Computed values

Crystal & Symmetry & experiment & Theory & Remark & Result \\
\hline
B2 caesium chloride & - & a = 4.118 Å (CsCl type), density 3.99 g/cm³ (cubic) & GGA-PBEsol & - & lattice parameter a 4.063 angstrom; mass density 4.169 g cm⁻³; average nearest-neighbor distance 3.518 angstrom \\
antifluorite Mg2Sn & Fm-3m & highest zone-centre phonon 221 cm⁻¹ (antifluorite, ceramic, 300 K, Raman spectroscopy) & GGA-PBEsol & without LO-TO splitting & highest-frequency Γ mode without LO–TO splitting 216 cm⁻¹ \\